| compound | space group | case | experiment | method | remark | result |
|---|---|---|---|---|---|---|
| Pt3Hg2Se | I4/mmm | - | - | r²SCAN | - | net magnetic moment μ 0.00 μB/atom |
| Cr2TiO5 | Cmcm | - | - | r2SCAN+U | - | shear modulus of elasticity 94 GPa; Young's modulus 242 GPa |
| Ni_Co at the B-type CoSi2(111)/Si(111) interface | - | 0.65×10¹⁴ per cm² | - | r²SCAN | an idealized interface; this method failed its lab check | n-SBH shift relative to the undoped interface -0.03 eV |
| iron germanide (FeGe) | C2/m | - | FeGe (hexagonal kagome (CoSn type), P6/mmm): band gap 0 eV (metallic, no gap) | r2SCAN+DMFT at 600 K with a fixed double counting, paramagnetic | - | Eg (DMFT, paramagnetic) 0.0 eV; largest instantaneous local magnetic moment along one axis from DMFT 2.09 μB; DMFT long-time local moment along one axis in the paramagnetic state, maximum over sites 1.27 μB |